Simulation summary

With r²SCAN, we obtain for InO8SbSn2 in C2/m, monoclinic a net spin moment of 0.00 μ_B/atom.
Calculations on K2O7S2 in Cm, monoclinic with r²SCAN yield a mass density of 2.47 g/cm^3 and a crystal binding energy relative to isolated atoms of 4.28 eV/atom. Experiment gives K2O7S2 (monoclinic, C2/c) a density of 2.512 g/cm³.
With derived from HSE06 and from r2SCAN's bands fitted to HSE06's (with spin-orbit coupling), we obtain for HNbS2 in P6_3/mmc, hexagonal (temperature: 300, bands: hse06, carriers: holes, doping: 19) a bandgap calculated with spin–orbit coupling (SOC) of 2.29 eV.
Calculations on 3R-AgInO2 (+1% equibiaxial strain in (0001)) with PBEsol on HSE06 bands + spin-orbit coupling yield an isotropically averaged electron mobility μe at 300 K of 329.3 cm²/(V s), an average electron mobility in the strained plane at 300 K of 298.0 cm²/(V s), a μn (300 K, normal to strain plane) of 391.9 cm²/(V s), a directionally averaged hole mobility at 300 K of 14.02 cm²/(V s), a μp (∥ strained plane, avg., 300 K) of 15.61 cm²/(V s) and a 300 K hole mobility in the direction normal to the strained plane of 10.84 cm²/(V s). In experiments on AgInO2 (delafossite, R-3m), the electron mobility is 1.4 cm²/(V s) (film, 3.3e+20 carriers per cm³, 298 K, Hall mobility, n-type, Sn doped).
Calculations on L10 CoPt in P4/mmm with GGA-PBEsol yield a cell volume per atom of 12.9 Å³/atom. Measurements on it find a volume of 13.34 Å³/atom (diffraction).
With r²SCAN, we obtain for tetragonal IrV a mass density of 14.71 g/cm^3, a formation energy with respect to competing phases of 42 meV atom⁻¹, a crystal binding energy relative to isolated atoms of 6.46 eV/atom and a DOS at EF of 0.78 per eV per atom.
Calculations on Zr3Zn in Pm-3m with isotropic Eliashberg theory in PBEsol yield an isotropic Eliashberg Tc of 1.0 K.
Calculations on Cs2LiAgPo2 in P-4m2 with r2SCAN+rVV10 yield a mass density of 5.97 g/cm^3, a formation energy with respect to competing phases of 14 meV atom⁻¹ and a crystal binding energy relative to isolated atoms of 2.74 eV/atom.
With LDA (VWN), we obtain for CoMnPd6 in P4/mmm, tetragonal a density of states N(E) averaged over approximately EF ± 0.4 eV of 1.170 states/eV per atom, a spin polarisation in the vicinity of the Fermi level of -33.52 % and a largest on-site spin moment of 3.778 Bohr magnetons.
Calculations on δ-AlHO2 in Pmn2_1, orthorhombic (+3% equibiaxial strain in (001)) with PBE+D3(BJ) yield a strain energy per atom of 15.11 meV atom⁻¹ and a mean biaxial stress (tension positive) of 10.46 GPa.
With r²SCAN, we obtain for hcp Cd (+0.8% uniaxial deformation along [0001]) a resistivity ρ at 300 K of 15.9 micro-ohm cm. In experiments on unstrained Cd (hcp, P63/mmc), the resistivity is 6.8 μΩ cm.
Calculations on beta′-AgMg (+4.5% equibiaxial strain in (001)) with GGA-PBEsol (remark: doubtful: the k-mesh, or the interpolation on it, may be too coarse; without LO-TO splitting) yield a top zone-centre optical mode of 194 1/cm.
Calculations on CaLa2AlN in P4/mmm with r²SCAN yield a heat of formation of -0.84 eV/atom.
Calculations on AgCl2K in Pmn2_1, orthorhombic with r2SCAN+rVV10 yield a theoretical smallest direct gap of 2.90 eV.
Calculations on a sheet of 10H-PbI2 in P3m1 (2 layers) with PBE+D3(BJ) yield a cleavage energy Ecl of 0.20 J m-2.
With r2SCAN+rVV10, we obtain for K2LiAlP2 in Ibam a mass density of 2.13 g/cm^3 and a crystal binding energy relative to isolated atoms of 3.18 eV/atom.
With r²SCAN, we obtain for Cu3Se2 in P-42_1m, tetragonal (remark: the magnetic order is undecided) a largest local moment of 0.12 Bohr magnetons, a magnetic polarization J of 0.07 T, a Fermi-level spin polarization magnitude of 25 % and a lowest energy among non-FM spin configurations, referenced to FM of 2 meV per magnetic atom.
With r²SCAN, we obtain for LaRu3Si2 in P6/mmm a mass density of 8.25 g/cm^3, a formation energy with respect to competing phases of 93 meV atom⁻¹ and a DOS at EF of 0.26 per eV per atom.
With PBEsol+DMFT at 600 K with a fixed double counting, we obtain for LaMnSi in P4/nmm, tetragonal (double counting: fixed, kelvin: 600) a DMFT magnetic-ion character of the band-edge states (lesser of the two edge values, 0 if there is no gap or a broad band defines it) of 0.0 %.
Calculations on Ba4Bi4CaCd in I222, orthorhombic with r2SCAN+rVV10 yield a shear elastic modulus of 13 GPa and a tensile modulus of 34 GPa.
With GGA-PBE, we obtain for MgMn2O4 in I41/amd a cell volume per atom of 11.2 Å³/atom. In experiments on it, the volume is 10.88 Å³/atom (diffraction).
Calculations on PdPt2Sn3Zr3 in Imm2, orthorhombic with GGA-PBE yield a cell volume per atom of 21.9 Å³/atom.
Calculations on Zr3Ga in Pm-3m with r²SCAN yield a cell volume per atom of 20.5 Å³/atom.
With r²SCAN, we obtain for In7Sc in Fm-3m, cubic a shear elastic modulus of 7 GPa and a tensile modulus of 21 GPa.
Calculations on Cs2Au3P2H in R-3m with r2SCAN+rVV10 yield a mass density of 6.87 g/cm^3 and a crystal binding energy relative to isolated atoms of 3.25 eV/atom.
Calculations on AlGeSe in R-3m, rhombohedral with vdW-DF-cx yield a theoretical ΔE (lowest direct gap − fundamental gap, free-standing 1L) of 0.00 eV, a monolayer ionization potential of 4.53 eV, a ΔE_vac across an isolated layer of 0.00 eV, a theoretical ΔEg (free-standing 1L − bulk) of 0.19 eV and a 2D magnetization M2D of a freestanding layer of 0 μB per nm².
Calculations on Al2Ba2GeSi in P-6m2, hexagonal with GGA-PBEsol yield a ξ0 (clean limit) of 89 nm, a twice the first moment of the Eliashberg function α²F(ω) of 162 meV², a Fermi-surface variation of the superconducting energy gap Δ of 39 %, a London magnetic penetration depth of the defect-free crystal of 76 nm and an electron-phonon-coupling-weighted log-average phonon energy of 10.2 meV.
With r2SCANh, we obtain for F4LaRb in P4/mmm, tetragonal a heat of formation of -4.03 eV/atom.
Calculations on LiYMo2O8 in I-4 with r2SCAN+U yield a cell volume per atom of 12.2 Å³/atom. Experiment gives LiYMo2O8 (P-1) a volume of 13.00 Å³/atom (diffraction).
Calculations on ordered Ga0.5Al0.5As in R-3m, rhombohedral with GGA-PBEsol yield a wavenumber of the lowest-lying optical phonon at the Brillouin zone centre (negative if imaginary) of 91.95 1/cm.
With GGA-PBEsol, we obtain for GaMg2Rh in Fm-3m, cubic a heat of formation of -0.28 eV/atom.
Calculations on LiTh6Pt3 in P63mc (no spin) with r²SCAN yield a mass density of 11.82 g/cm^3, a crystal binding energy relative to isolated atoms of 6.05 eV/atom and a DOS at EF of 1.12 per eV per atom.